formula & symmetry & system & theory & remark & result & experiment \\
\hline
tetragonal cobalt tantalate & P4_2/mnm & - & r2SCAN+U & - & mean Bader effective charge Q_B of Co 1.47 e; mean Bader effective charge Q_B of Ta 3.06 e; mean Bader effective charge Q_B of O -1.27 e & - \\
tetragonal Sc6C2Bi3 & I4/mmm & - & DFT-PBEsol & - & stiffness matrix element C33 130.7 GPa; stiffness matrix element C44 29.03 GPa; ν_H 0.265; polycrystalline longitudinal elastic wave velocity v_l 4.547 km/s; isotropic aggregate V_S 2.572 km/s; θ_D from the mean sound velocity 307.9 K & - \\
Y2SiAs & Cmcm & - & DFT-r2SCAN & - & imaginary dielectric function ε_2 (interband only) at 0.5 eV 19; imaginary dielectric function ε_2 (interband only) at 0.75 eV 14; imaginary dielectric function ε_2 (interband only) at 1 eV 12; imaginary dielectric function ε_2 (interband only) at 1.25 eV 14; imaginary dielectric function ε_2 (interband only) at 1.5 eV 15; imaginary dielectric function ε_2 (interband only) at 2 eV 7.8 & - \\
film of Zr3Al3C5(0001) on Cu(111), lattice match 2 & - & - & r2SCAN+rVV10 & - & W_sep 3.06 J m-2; minimum atom–atom distance between film and substrate 2.39 Å; Φ(Zr3Al3C5) − Φ(Cu) -1.98 eV & - \\
amorphous Y2O3 on GaN & - & - & r2SCAN with hybrid band edges & a learned potential made the glass & valence-edge offset (barrier for holes) 0.878 eV & - \\
monoclinic Y6SiP2Se3 & C2/m & - & DFT-r2SCAN & - & product of resistivity and electron mean free path along the least favourable axis 27.1 ×10⁻¹⁶ Ω m² & - \\
hexagonal chromium nitride & P-6m2 & - & r2SCAN + spin-orbit coupling & - & Cr orbital magnetic moment (spin quantization axis along [120]) -0.020 Bohr magnetons & - \\
Cs3KMg2F9 & P-3m1 & - & DFT-r2SCAN & - & principal component of the electric field gradient at the potassium site -1.59 ×10²¹ V/m²; η of the EFG at K 0.00; magnitude of the K quadrupole coupling constant 2.32 MHz; highest K NQR frequency 1.16 MHz; principal component of the electric field gradient at the magnesium site 0.19 ×10²¹ V/m²; η of the EFG at Mg 0.00 & - \\
tetragonal BiPdMg2 & P4/mmm & - & r2SCAN+SOC & - & formation energy from the elements -0.37 eV atom⁻¹ & - \\
PtTeSe4 & C2/m & - & r2SCAN+rVV10 & has imaginary modes; may be too low, without LO-TO splitting & highest lattice vibrational frequency 224 cm-1 & - \\
monoclinic Ga2Ag2Se3S & C2 & vacancy on the Se sublattice (V_Se), Wyckoff position 4c at (0.24, 0.24, 0.27), growth conditions giving the defect its lowest formation energy & r2SCAN with HSE06 band edges & - & formation energy (E_F = E_g/2) 1.63 eV & - \\
rhombohedral Pd2KO3 & R-3m & temperature: 300 & DFT-HSE06 & - & highest principal lattice thermal conductivity at 300 K from the Peierls–Boltzmann equation with the HSE06 hybrid functional 12.34 W/m-K; Tr(κ_L)/3 of the isotope-pure crystal at 300 K from the phonon Boltzmann equation with HSE06 9.55 W/m-K; fraction of the scattering of heat-carrying phonons arising from four-phonon (4ph) processes in an HSE06 Boltzmann transport calculation at 300 K 11.1 %; phonon mean free path at 50% cumulative lattice thermal conductivity at 300 K (BTE, HSE06) 33.9 nm; a-axis lattice thermal conductivity at 300 K (BTE, HSE06) 12.34 W/m-K; lattice thermal conductivity κ_b at 300 K from HSE06 BTE calculations 12.34 W/m-K & - \\
monoclinic FeCr3V4 & C2 & - & DFT-HSE06 & - & average volume per atom 11.8 Å³ per atom & - \\
orthorhombic Ba2F5 & Ibam & - & DFT-r2SCAN & - & charge-current spin polarization P_j -100 % & - \\
monoclinic K2MgSiTeSe3 & Cm & - & PBEsol+SOC & - & theoretical minimum vertical band gap 2.108 eV & - \\
NaCl-type tin monoselenide & - & - & rev-vdW-DF2 & - & average volume per atom 27.4 Å³ per atom & volume = 27.27 Å³/atom (diffraction) \\
monoclinic Hf5P6 & C2/m & - & DFT-r2SCAN & - & elastic tensor component C44 100 GPa; elastic tensor component C55 102 GPa; elastic tensor component C66 79.1 GPa; elastic tensor component C15 -32.2 GPa; elastic tensor component C25 28.3 GPa; elastic tensor component C35 -1.7 GPa & - \\
CrRuFe2 & P4/mmm & +0.8% uniaxial strain along [110] & PBEsol+DMFT & - & max. long-lived d moment (PM state) 0.693 Bohr magnetons; maximum short-time (τ = 0) d-shell moment 2.066 Bohr magnetons; mass enhancement m*/m 1.764 & - \\
orthorhombic Si4GeSn3 & Pmm2 & +1.6% equibiaxial strain in (010) & DFT-r2SCAN & - & lowest zone-center optical phonon frequency (negative if imaginary) 69.88 cm-1 & - \\
C13H7F4N & P21 & - & r2SCAN+rVV10 & - & hole effective mass along the b axis 1.7 mₑ; hole band mass in a direction inclined at 3° to [001] 24 mₑ & - \\
tetragonal Be2SrN2 & I4/mcm & - & DFT-r2SCAN & - & shear modulus 75 GPa; Young modulus 184 GPa & - \\
tetragonal Al3Pd4MgSr2 & P-4m2 & - & DFT-r2SCAN & - & magnitude of the Mg quadrupole coupling constant 5.46 MHz; highest Mg NQR frequency 1.64 MHz & - \\
lammerite (Cu3(AsO4)2) & P21/c & - & DFT-r2SCAN & - & electron density-of-states effective mass 14 mₑ; conduction band effective density of states N_c at 300 K 1.3e+21 per cm³; splitting between the lowest CB and the next like-spin CB 0.08 eV; hole mass 6.8 mₑ; hole DOS effective mass 6.0 mₑ; valence-band effective DOS at 300 K 3.7e+20 per cm³ & - \\
tetragonal Ir2KF11 & I4/mcm & - & DFT-r2SCAN & - & formation energy from the elements -1.90 eV atom⁻¹ & - \\
orthorhombic RuScB4 & Pbam & - & DFT-r2SCAN & - & reflectance trough wavelength 620 nm; reflectance at the dip 43 % & - \\
rhombohedral SnNi2Cd3O7 & R-3m & - & r2SCAN+U & - & formation energy from the elements -0.91 eV atom⁻¹ & - \\
Cs2CaCdI6 & P-3m1 & - & r2SCAN+rVV10 & - & distance between the nearest cadmium and iodine atoms 3.00 Å; distance between the nearest calcium and iodine atoms 3.08 Å; distance between the nearest cesium and iodine atoms 4.15 Å & - \\
orthorhombic NpAuBaTe3 & Cmcm & - & r2SCAN+rVV10 & - & magnetization M 0.00 μB per atom & - \\
rhombohedral Mn3Mg4S6Se & R3m & - & DFT-PBEsol & - & maximum spin magnetic moment on a single atom 4.324 Bohr magnetons & - \\
tetragonal TiAg2MgSe4 & I-4 & - & DFT-HSE06 & - & compression modulus 48 GPa & - \\
NbSn2S6 & P-31m & sheet, 1 layer & rVV10 & - & cleaving energy 0.36 J m-2 & - \\
Ca3Pd2Ag & Cmmm & - & DFT-r2SCAN & metallic, and in good metals electrons carry most of the heat & bulk/shear modulus ratio 2.19; longitudinal elastic wave velocity (v_l) 4.01 km/s; shear sound velocity 2.14 km/s; v_m 2.39 km/s; T_D 251 K; amorphous limit of the lattice thermal conductivity 0.58 W/m-K & - \\